DFT results

## B2 YAu [Pm-3m]
DFT-r2SCAN results
atomic volume: 23.1 Å3/atom
experiment: volume 22.54 Å³/atom (diffraction)

## Ni<sub>6</sub>MnO<sub>7</sub> [C2/m]
r²SCAN+U results
atomic volume: 9.4 Å3/atom

## β-BBO (barium metaborate)
DFT-r2SCAN results
atomic volume: 13.8 Å3/atom
experiment: volume 13.72 Å³/atom (298 K, diffraction)

## A15 Cr<sub>3</sub>Ge
DFT-PBEsol results
atomic volume: 11.6 Å3/atom

## AlB2As3 [I-4m2]
DFT-PBEsol results
atomic volume: 16.5 Å3/atom

## dirubidium telluride [P6<sub>3</sub>/mmc]
r²SCAN+rVV10 results
atomic volume: 41.3 Å3/atom

## KTiF<sub>4</sub> [Amm2]
r²SCAN+U results
atomic volume: 16.4 Å3/atom

## MnVCl<sub>5</sub> [C2/m]
r²SCANh results
atomic volume: 24.6 Å3/atom

## CoCl2 [I-42d]
r²SCAN+rVV10 results
atomic volume: 23.6 Å3/atom
experiment: CoCl2 (R-3m): volume 21.09 Å³/atom (diffraction)

## AlB2-type ScB2 [P6/mmm]
DFT-PBEsol results
atomic volume: 9.9 Å3/atom
experiment: volume 10.08 Å³/atom (diffraction)

## K<sub>2</sub>CrP<sub>2</sub> [Ibam]
DFT-r2SCAN results
atomic volume: 27.2 Å3/atom

## Be<sub>2</sub>NbN<sub>3</sub> [C2/c]
DFT-r2SCAN results
atomic volume: 9.7 Å3/atom

## L12 scandium trialuminide [Pm-3m], at 15 GPa
DFT-PBE results
atomic volume: 15.2 Å3/atom

## aluminium, +1% [001] uniaxial strain
MEAM (force field) results
atomic volume: 16.6 Å3/atom
experiment: unstrained Al (Fm-3m): volume 16.41 Å³/atom (diffraction)

## Li<sub>2</sub>MgIn<sub>2</sub> [P4/mbm]
DFT-r2SCAN results
atomic volume: 20.9 Å3/atom

## HfFeP [Pnma]
DFT-r2SCAN results
atomic volume: 14.1 Å3/atom